{"compound": "Rb4Au2BrCl", "space_group": "P2/m", "method": "HSE06 hybrid DFT", "theoretical smallest direct band-gap energy Eg,dir [eV]": 3.36, "theoretical Eg (with SOC) [eV]": 3.24, "theoretical minimum direct band gap with spin-orbit coupling [eV]": 3.34}
{"compound": "Al4Zn2Au3Pd3", "space_group": "P-3m1", "method": "r2SCAN meta-GGA", "volume per atom [Å³/atom]": 14.9}
{"compound": "Sr3NiO4", "space_group": "C2/m", "system": "no spin", "method": "r²SCAN+U", "theoretical band-gap energy [eV]": 2.13}
{"compound": "NiHfBC", "space_group": "P4/nmm", "method": "r2SCAN meta-GGA", "compression modulus [GPa]": 237}
{"compound": "In2Pt3Ca", "space_group": "P6/mmm", "method": "r2SCAN meta-GGA", "average volume of calcium atoms by Bader partitioning [Å3]": 14.9, "average volume of platinum atoms by Bader partitioning [Å3]": 24.1, "average volume of indium atoms by Bader partitioning [Å3]": 17.3}
{"compound": "AlAuCaSr", "space_group": "Amm2", "system": "(110) facet, slab thickness = 6.2 Å", "method": "r²SCAN+D3(BJ)+SOC", "theoretical band-gap energy [eV]": 0.00}
{"compound": "ZrCoSr2O6", "space_group": "Fm-3m", "method": "r²SCAN+U shifted to the HSE06 gap", "α at 589 nm (direct transitions only) [per μm]": 0.00, "limiting efficiency of a 0.5-micrometre-thick solar cell based on the direct absorption spectrum [%]": 7.0}
{"compound": "Re2CoRa4O12", "space_group": "R-3m", "method": "r²SCAN+U", "effective mass of electrons in the (001) plane [m_0]": 1.8, "electron effective mass along c [m_0]": 8.2}
{"compound": "ZnSrO2", "space_group": "P3121", "method": "r2SCAN meta-GGA", "volume per atom [Å³/atom]": 15.2, "experimental value": "ZnSrO2 (Pnma): volume = 13.90 Å³/atom (diffraction)"}
{"compound": "N3Cl", "space_group": "Cmc21", "system": "8 GPa", "method": "G0W0+BSE", "binding energy of the first direct exciton [eV]": 2.009}
{"compound": "InZrI3", "space_group": "P-31m", "method": "r²SCAN+rVV10", "calculated density [g/cm^3]": 4.95, "decomposition energy ΔEd (compound minus competing phases) [meV per atom]": 133, "cohesion energy [eV/atom]": 3.36}
{"compound": "BiGe5Te4", "space_group": "I4/mmm", "method": "r²SCAN+rVV10", "ε2^inter(0.5 eV)": 72, "ε2^inter(0.75 eV)": 101, "ε2^inter(1 eV)": 137, "ε2^inter(1.25 eV)": 122, "ε2^inter(1.5 eV)": 83, "ε2^inter(2 eV)": 31}